Calculated properties

LiYTeSe (space group R3m) by HSE06 -> volume per atom 26 Å3/atom
Ta3HfC4 (space group I4/mmm) by PBEsol -> volume per atom 11 Å3/atom
Nb6MoGe3B8 (space group P3m1) by r2SCAN -> volume per atom 12 Å3/atom
Ag3Sn (space group P-3m1) by CHGNet 0.3.0 (machine-learned potential) -> volume per atom 20 Å3/atom [measured: Ag3Sn (Pmmn): volume 18.49 Å³/atom (diffraction)]
Cs2KCdCl5 (space group Pmm2) by r2SCAN+rVV10 -> volume per atom 34 Å3/atom
SrMgTiO4 (space group C2/m) by r2SCAN -> volume per atom 12 Å3/atom
L12 MgAg3 (space group Pm-3m), -0.8% biaxial strain in the (001) plane by EAM (force field) -> volume per atom 18 Å3/atom [measured: unstrained MgAg3 (Pm-3m): volume 17.34 Å³/atom (diffraction)]
CsLiSO4 (space group P63) by r2SCAN -> volume per atom 16 Å3/atom [measured: CsLiSO4 (Pnma): volume 16.25 Å³/atom (diffraction)]